Calculated properties

Within r2SCAN+rVV10, PuCl₆ in R3̄, #148 is found to have an atomic volume of 28 Å³/atom.
Within DFT (r2SCAN), Fe₁₆U₆Si₇C in Fm3̄m, #225 is found to have an atomic volume of 14 Å³/atom.
Within PBE+D3, CuP2 in P21/c is found to have an atomic volume of 16 Å³/atom. Measurements on it find a volume of 16.14 Å³/atom (diffraction).
Within r2SCAN+rVV10, Cd₄NaSbP₂ in R3̄m, #166 is found to have an atomic volume of 24 Å³/atom.
C₁₆H₁₄Cr₂O₄Se in C2/c, #15 was studied in r2SCAN+rVV10, where its atomic volume equals 11 Å³/atom.
Within DFT (r2SCAN), AlGa₃Sc₆ in P2₁/m, #11 is found to have an atomic volume of 20 Å³/atom.
Within DFT (r2SCAN), Mg₂Cu₂O₃ in P2, #3 is found to have an atomic volume of 11 Å³/atom.
Within DFT (r2SCAN), PtSrGe₃ in I4mm, #107 is found to have an atomic volume of 21 Å³/atom.
Within DFT (PBEsol), AgRhBa₂N in P4/mmm, #123 is found to have an atomic volume of 24 Å³/atom.
Within hybrid DFT (HSE06), Ga₄Fe₅Mn in P4/mmm, #123 (remark: doubtful: it relaxed to a cell whose proportions differ from the given one's by over 8%) is found to have an atomic volume of 14 Å³/atom.
TiNb₃N₃ in Immm, #71 was studied in SevenNet-l3i5 (machine-learned potential), where its atomic volume equals 12 Å³/atom.
Within DFT (r2SCAN), Cd₂CaRb₂O₄ in C2/m, #12 is found to have an atomic volume of 19 Å³/atom.
Al₂La₃Si₂ in C2/m, #12 was studied in DFT (r2SCAN), where its atomic volume equals 25 Å³/atom.
Cs2MgGeS4 in Fddd was studied in r2SCAN+rVV10, where its atomic volume equals 31 Å³/atom.
Within DFT (r2SCAN), MoRu3 in P63/mmc is found to have an atomic volume of 14 Å³/atom.
Ga₆Sc₂HfLa₃ in Cmmm, #65 was studied in PET-MAD-S 1.6 (machine-learned potential), where its atomic volume equals 22 Å³/atom.